Simulation summary

At the DFT-r2SCAN level, Sr$_4$Nb$_2$O$_9$ in P6$_3$/m shows a Nb 4d orbital occupancy per atom of 2.6, a normalized first moment of the occupied Nb 4d projected density of states about the VBM of -3.07 eV, an O 2p orbital occupancy per atom of 5.1 and a normalized first moment of the occupied O 2p projected density of states about the VBM of -1.62 eV. At the DFT-r2SCAN level, YRh$_3$P$_2$ in C2/m shows a lightness (L*) of 77, an a* value of 0.00, a CIE 1976 b* coordinate of 3 and a CIELAB chroma C* of 4. At the DFT-r2SCAN level, BiAm3Sn4O14 in R-3m shows an electric field gradient V$_{zz}$ at Bi of -19.9 ×10²¹ V/m², an EFG asymmetry parameter η at the Bi site of 0.00, a Bi quadrupolar coupling constant C$_Q$ (absolute value) of 203 MHz and a highest zero-field quadrupole resonance frequency of the Bi nuclei of 33.8 MHz. According to PET-OMAD-S (machine-learned potential), Ag$_2$CuAl$_4$ in Imm2 has an average volume per atom of 15 Å^3/atom. At the DFT-r2SCAN level, dicopper tin trisulfide (Cu$_2$SnS$_3$) in Cmc2$_1$ shows a square root of the a-axis mean-square displacement of S at 298 K of 0.099 Å, an rms vibrational amplitude of S in the b direction at 298 K of 0.100 Å and a root mean square atomic displacement (S, ∥ c, 298 K) of 0.098 Å. According to r²SCAN+U, Mg$_2$Co$_3$O$_8$ in P6$_3$mc (at 600 K) has a median group velocity v$_g$ of the heat carriers in the direction of maximum thermal conductivity of 3.6 km/s and a median lifetime of the phonons responsible for heat conduction along the easiest heat-flow direction of 5.9 ps. At the r²SCAN+rVV10 with HSE06 band edges level, the NaI (110) [Fm-3m]/GdAlO$_3$ (100) [Pnma] heterojunction (remark: 4f levels left out) shows a valence band step from GdAlO$_3$ to NaI of 1.50 eV and a conduction band step from GdAlO$_3$ to NaI of -0.87 eV. According to r²SCAN+rVV10, CsSnICl2 in P21/m has an electric field gradient V$_{zz}$ at I of 39.0 ×10²¹ V/m², an EFG asymmetry parameter η at the I site of 0.12, an I quadrupolar coupling constant C$_Q$ (absolute value) of 648 MHz, a highest zero-field quadrupole resonance frequency of the I nuclei of 194 MHz, an electric field gradient V$_{zz}$ at Cl of 12.4 ×10²¹ V/m² and an EFG asymmetry parameter η at the Cl site of 0.06. According to DFT-r2SCAN, BaRu6O12 in P4/n (at 300 K) (remark: metallic, and in good metals electrons carry most of the heat; the lattice part leaves out scattering by electrons, so may be too high) has a lattice thermal conductivity along the a axis of 3.9 W/m·K, a lattice thermal conductivity along the b axis of 3.9 W/m·K and a lattice part of the thermal conductivity along c of 8.8 W/m·K. At the vdW-DF-C09 level, SrPtGa in P-6m2 shows a DOS within ~0.2 eV of E$_F$ of 0.588 states/eV per atom and a Fermi-surface average of v$_F$ of 5.485 10⁵ m/s. At the r²SCAN+U level, BaU$_4$O$_{10}$ in I4/mmm shows a 450 nm reflectance of 19 %, a 550 nm reflectance of 16 %, a 633 nm reflectance of 15 % and a 650 nm reflectance of 14 %. At the DFT-r2SCAN level, Eu$_2$GaO$_3$F in P4/nmm shows an electric field gradient V$_{zz}$ at Ga of 3.61 ×10²¹ V/m², an EFG asymmetry parameter η at the Ga site of 0.00, a Ga quadrupolar coupling constant C$_Q$ (absolute value) of 14.9 MHz, a highest zero-field quadrupole resonance frequency of the Ga nuclei of 7.46 MHz, an electric field gradient V$_{zz}$ at F of -0.74 ×10²¹ V/m² and an EFG asymmetry parameter η at the F site of 0.00. According to DFT-r2SCAN, La2Rh in Pnma has a volume-normalized absorption cross section of a small nanosphere in water (400–700 nm) of 15 μm²/μm³ and a volume-normalized absorption cross section of a small nanosphere in water (700–1350 nm) of 6.0 μm²/μm³. According to DFT-r2SCAN, Ti4Mn3Rh in Pmmm has an ε″ (interband, 0.5 eV) of 56, an ε″ (interband, 0.75 eV) of 42, an ε″ (interband, 1 eV) of 37, an ε″ (interband, 1.25 eV) of 37, an ε″ (interband, 1.5 eV) of 30 and an ε″ (interband, 2 eV) of 21. According to DFT-r2SCAN, HfTiAu in P4/nmm has a plasma frequency of 2.90 eV, a root-mean-square Fermi velocity of 3.45 ×10⁵ m/s, a ρλ of 21.0 ×10⁻¹⁶ Ω m², a minimum plasma frequency of 2.80 eV, a plasma frequency along the direction where it is highest of 2.94 eV and an electrical resistivity times electron mean free path (ρ·λ) for transport along the best axis of 19.6 ×10⁻¹⁶ Ω m². According to PET-OMat-S (machine-learned potential), Ga5N2P2Sb in R3m has a ΔH$_f$ of -0.1 eV/atom. According to MS-PBEl, AgSb in Amm2 has a DOS within ~0.2 eV of E$_F$ of 0.478 states/eV per atom. At the r²SCAN+rVV10 level, RbGeI$_3$ (100) [Pm-3m] covered by Ga$_4$GeO$_8$ (001) [C2/m] shows a separation work of 0.289 J/m2, a minimum interfacial distance of 2.06 Å and an interface dipole potential of -1.16 eV. According to optB86b-vdW, Pd$_5$Ag$_2$Te in I4mm has a DOS within ~0.2 eV of E$_F$ of 0.495 states/eV per atom. According to G0W0@r²SCAN, before the exciton, Zn$_2$SnS$_4$ in I-42m has a calculated G₀W₀ quasiparticle gap (excitonic effects neglected) of 3.18 eV. At the DFT-r2SCAN level, Mg$_4$In in I4/m shows a volume-normalized absorption cross section of a small nanosphere in water (400–700 nm) of 5.3 μm²/μm³ and a volume-normalized absorption cross section of a small nanosphere in water (700–1350 nm) of 1.5 μm²/μm³. According to r²SCAN+U, Ba$_4$FeTaO$_8$ (111) in Cmmm (O-terminated, with 2 Ba beneath) has a sphere-integrated magnetisation of the outermost iron atoms of 3.82 Bohr magnetons. According to DFT-r2SCAN, TiCoSi in P-62m (+2.4% uniaxial strain along [11-20], other dimensions held) has a DOS within ~0.2 eV of E$_F$ of 0.693 states/eV per atom, an energy difference ΔE with respect to the unstrained lattice of 7.559 meV per atom and an axial stress under uniaxial loading (tensile positive) of 7.567 GPa. According to DFT-r2SCAN, Pu$_2$RuPb in P4/mmm has a 450 nm reflectance of 53 %, a 550 nm reflectance of 55 %, a 633 nm reflectance of 58 % and a 650 nm reflectance of 58 %. According to r²SCAN+rVV10, AuSb2Xe2F12 in P-1 has a hydrostatic pressure coefficient of the energy gap of -16.9 meV/GPa, a calculated volume deformation potential of the band gap a$_V$ of 0.28 eV, a calculated direct band gap deformation potential ∂E$_g$,dir/∂ln V of 0.17 eV, a volume scaling exponent of the magnetic moment of 0.10 and a K of 16.3 GPa. According to DFT-r2SCAN, MoNi$_2$Pt$_6$ in C2/m has a plasma frequency of 3.41 eV, a root-mean-square Fermi velocity of 2.69 ×10⁵ m/s, a ρλ of 12.8 ×10⁻¹⁶ Ω m², a minimum plasma frequency of 3.13 eV, a plasma frequency along the direction where it is highest of 3.67 eV and an electrical resistivity times electron mean free path (ρ·λ) for transport along the best axis of 10.7 ×10⁻¹⁶ Ω m². At the DFT-r2SCAN level, Y$_3$AgO$_6$ in P-1 (at 300 K) shows a lattice thermal conductivity of 9.8 W/m·K, a monoisotopic lattice thermal conductivity of 9.8 W/m·K, a κ$_{ph}$ with boundary scattering for 100 nm grains of 5.3 W/m·K, a phonon thermal diffusivity of 4.0 mm²/s, an isochoric heat capacity per unit volume of 2.46 MJ/(m³ K) and an anharmonic phonon linewidth as a percentage of phonon frequency (weighted by heat capacity) of 2.2. At the DFT-r2SCAN level, rhombohedral tungsten disulfide (remark: signs depend on the cell's orientation) shows a NLO coefficient d22 of -23.1 pm/V, a NLO coefficient d33 of -8.02 pm/V and a NLO coefficient d31 of -2.51 pm/V. At the DFT-r2SCAN level, LiPuN2 in I41/amd shows a real part of the dielectric function at 633 nm of 6.6 and an absorptive part ε$_2$ of the complex permittivity for 633 nm light of 4.5. When TiOCl (Pmmn) is measured, the bulk modulus is 31 GPa (orthorhombic layered oxyhalide, ambient-pressure phase, 300 K, synchrotron x-ray powder diffraction). According to r²SCAN+U+rVV10, Reuss's bound, as under hydrostatic pressure, titanium(III) oxychloride (TiOCl) in Pmmn has an incompressibility of 30 GPa. According to r²SCAN+rVV10, amorphous Si63Al37 oxynitride with 24% N (remark: a learned potential made the glass) has an isochoric specific heat capacity from harmonic phonons at 500 K of 0.982 J g⁻¹ K⁻¹ and an isochoric specific heat capacity from harmonic phonons at 600 K of 1.05 J g⁻¹ K⁻¹. At the r²SCAN+rVV10 level, Ba$_2$Pt$_3$AgBi$_4$ in P-4m2 shows an average interband ε₂ between 800 and 2500 nm of 30.